According to r2SCAN, SrGeIrO₆ (P-31c, No. 163) (calculated at 300 K) has a phonon frequency below which 50% of the heat is carried of 67 cm^-1 and a phonon frequency below which 90% of the heat is carried of 132 cm^-1.
According to MVS, Ge replacing Ti in Ti₃AlC (Pm-3m, No. 221) (substituted fraction x = 1/24) has a near-Fermi-level density of states (DOS, window half-width ≈ 0.4 eV) of 0.619 states/eV per atom.
In the lab, unstrained LaC2 (I4/mmm) shows a band gap of 0 eV (a metal, no gap). According to HSE06, lanthanum dicarbide (I4/mmm, No. 139) (lattice parameters set to EuC₂ values) has a calculated band gap of 0.00 eV.
According to r2SCAN, Y₃Zr₅O₃N₄ (R3m, No. 160) has a compression modulus of 180 GPa.
At the r2SCAN with HSE06 band edges level, an O self-interstitial in Mg₂Pt₃O₈ (C2/m, No. 12) (chemical potential limit: equilibrium with host decomposition phases) (remark: further charges may be stable) shows a defect formation energy at mid-gap of 2.10 eV.
According to PBEsol+DMFT at 600 K with a fixed double counting, HfMoMn4 (F-43m) (double counting: fixed, bands: pbesol, kelvin: 600) has a magnetic-ion share of the DMFT DOS at the gap edge where that share is smaller (0 if gapless or if a wide band sets the gap) of 0.00 %.
At the HSE06 level, a (010)-oriented Rb₂TiF₅ surface (Immm, No. 71) (film thickness 12.6 Å) shows a largest on-site spin moment of 0.785 μB.
According to r2SCAN, Pb4ZnCuO6 (C2/m) (on the lattice of Ba4ZnCuO6) has a lowest ω_opt(Γ) (< 0 if imaginary) of -192.6 cm^-1.